First-principles data

| compound | symmetry | case | theory | remark | result | measured |
|---|---|---|---|---|---|---|
| double perovskite Ba2NiWO6 | - | - | r2SCAN+U | - | average second-order on-site IFC of Ba atoms 121 N/m; average second-order on-site IFC of Ni atoms 148 N/m; average second-order on-site IFC of W atoms 617 N/m; average second-order on-site IFC of O atoms 193 N/m | - |
| monoclinic PdPt6Cu5 | P2/m, monoclinic | - | DFT-r2SCAN | - | average Bader volume of Pd 13.8 Å^3; average Bader volume of Pt 16.8 Å^3; average Bader volume of Cu 10.2 Å^3 | - |
| tetragonal HoVO4 | I4_1/amd, tetragonal | - | revPBE | - | K0 121 GPa | bulk modulus 143 GPa (powder, high-pressure X-ray diffraction in argon) |
| Fm-3m NiSi2(111) on P63/mmc NiSb(0001) | - | - | r2SCAN+rVV10 | - | shortest interatomic distance across the interface 2.36 Å; V_CPD 0.277 eV | - |
| BAlNAs | R3m | - | BEEF-vdW | - | volume 13.2 Å³/atom | - |
| 2H-MoSe2 | - | Re at the Mo position, in the growth that favours it most | r2SCAN+rVV10 with HSE06 band edges | The perfect crystal gains by a distortion that a defect or a carrier set off in another calculation, so it is probably unstable at 0 K, and these numbers are for the undistorted form | energy of formation for net charge +1 with the electron chemical potential at the VBM -0.03 eV; energy of formation for net charge 0 with the electron chemical potential at the VBM 0.94 eV; energy of formation for net charge -1 with the electron chemical potential at the VBM 2.32 eV | - |
| hexagonal Sc2Rh12P7 | P-6, hexagonal | - | DFT-r2SCAN | - | real dielectric function ε1(633 nm) 7.2; dielectric loss factor ε″ at 633 nm wavelength 21 | - |
| trigonal AgScSe2 | P-3m1, trigonal | Sr at the Ag position | DFT-HSE06 | - | (0/1+) thermodynamic transition level above the valence band edge 1.50 eV; (0/1+) thermodynamic transition level below the conduction band edge 0.02 eV | - |
| monoclinic Hf8C2O | C2/m, monoclinic | - | DFT-r2SCAN | - | Young's modulus of elasticity 217 GPa; Poisson ratio 0.27; mass density 12.8 g/cm3; B 154 GPa | - |
| tetragonal ZnGaAlTe4 | I-4, tetragonal | - | r2SCAN and r2SCAN+rVV10 | - | no 2.871; refractive index nc (E ∥ c) 2.887 | - |
| Rb2SiH6 | Fm-3m | - | DFT-r2SCAN | - | average electron effective mass 0.45 m_0 | - |
| tetragonal MgMnPd6(100) | I4mm, tetragonal | 9.7 Å film | DFT-PBEsol | - | average DOS within approximately ±0.2 eV of the Fermi level 0.946 states/eV per atom; spin polarisation in the vicinity of the Fermi level 7.38 %; largest single-site spin moment (m_max) 4.104 μB | - |
| V3MoC4 | P4/mmm | on the lattice of V3CrC4 | DFT-r2SCAN | - | elastic constant C33 870.8 GPa; elastic constant C44 207.7 GPa; polycrystalline Poisson's ratio ν (Hill average) 0.248; longitudinal sound speed in the polycrystalline material 10.39 km/s; transverse elastic wave velocity in the polycrystal 6.011 km/s; Debye temperature (elastic) 964.0 K | - |
| A15 V3Ga | Pm-3n | - | r2SCAN + SOC | - | magnetic anisotropy energy density -0.18 MJ/m³; magnetic anisotropy ΔE -0.021 meV per magnetic atom | - |
| Li3PuS4 | P2/c | - | DFT-r2SCAN | - | electron DOS mass mde 6.4 m_0; effective density of states in the conduction band at 300 K 4.1e+20 cm⁻³; ΔE to next CB (same spin) 0.00 eV; effective mass of holes 1.5 m_0; hole density-of-states effective mass 3.4 m_0; valence band effective density of states Nv at 300 K 1.6e+20 cm⁻³ | - |
| K2NpO2Br4 | C2/m | - | r2SCAN+U | - | average Bader volume of K 23.1 Å^3; average Bader volume of Np 16.7 Å^3; average Bader volume of O 19.4 Å^3; average Bader volume of Br 40.7 Å^3 | - |